{"formula": "indium selenochloride", "sg": "R3m", "xc": "HSE06+D3", "computed electronic band gap [eV]": 2.45}
{"formula": "lithium copper selenide LiCuSe", "sg": "F-43m", "xc": "HSE", "computed electronic band gap [eV]": 1.77}
{"formula": "ZnS2O7", "sg": "C2", "xc": "GGA-PBE", "computed electronic band gap [eV]": 4.33}
{"formula": "niobium telluride NbTe3", "sg": "Cmcm", "xc": "rev-vdW-DF2", "computed electronic band gap [eV]": 0.00}
{"formula": "MoB", "sg": "P-6m2", "observed": "MoB (phase not stated): band gap 0 eV (a metal, no gap)", "xc": "GGA-PBEsol", "computed electronic band gap [eV]": 0.00}
{"formula": "sodium barium tin sulfide Na2BaSnS4", "sg": "I-42m", "observed": "Na2BaSnS4 (I-42d): band gap 3.27 eV (powder)", "xc": "HSE", "computed electronic band gap [eV]": 3.65}
{"formula": "zirconium titanium sulfide ZrTiS4", "sg": "P-4m2", "xc": "DFT-LDA", "remark": "doubtful: the gap is so narrow that the bands may be crossed or inverted", "computed electronic band gap [eV]": 0.14}
{"formula": "calcium hafnium oxide Ca2Hf7O16", "sg": "R-3", "xc": "DD-r2SCANH with spin-orbit coupling", "computed electronic band gap [eV]": 6.96}